| crystal | symmetry | system | measured | theory | remark | result |
|---|---|---|---|---|---|---|
| h-YbMnO3 | - | - | optical gap = 1.35 eV (powder, absorption edge) | hybrid DFT (HSE06) | - | calculated lowest direct bandgap 2.61 eV |
| Rb4CdSb2 | R-3m, No. 166 | - | - | r2SCAN+rVV10 | - | m_h (∥ ab) 2.1 m₀; hole effective mass along the c axis 18 m₀ |
| Au4SnSb3 | Imm2, No. 44 | - | - | DFT (r2SCAN) | - | formation energy per atom -0.03 eV/atom |
| Cs2TiBr5I | I4mm | (100) surface, 15.3 Å film | - | vdW-DF3-opt2 | - | surface EA 4.89 eV |
| TaSn3S8 | P-3m1, No. 164 | neutral Ta_Sn defect (site 1 of 2), supercell size: 36 atoms, reference: pure elements | - | rVV10 | - | formation energy -1.82 eV |
| Ga3Al2Sb5 | C2, No. 5 | - | - | optB86b-vdW | doubtful: it includes the strain energy of another functional's geometry | formation energy per atom -0.13 eV/atom |
| Al2TiO5 | Cmc2_1, No. 36 | - | Al2TiO5 (Cmcm): Young's modulus = 18 GPa (300 to 1260 K, mean over range, likely microcracked ceramic), Poisson's ratio = 0.2, density = 3.7 g/cm³ | DFT (r2SCAN) | - | shear modulus 102 GPa; Young's modulus E 264 GPa; transverse contraction ratio 0.29; volumetric mass density 3.70 g cm⁻³; bulk modulus of elasticity 209 GPa; universal anisotropy index (5G_V/G_R + K_V/K_R − 6) 0.31 |
| YMnIr | Imma, No. 74 | - | - | DFT (r2SCAN) | - | density of states at the Fermi level with spin-orbit coupling 0.62 per eV per atom; E_coh (SOC) 5.24 eV/atom |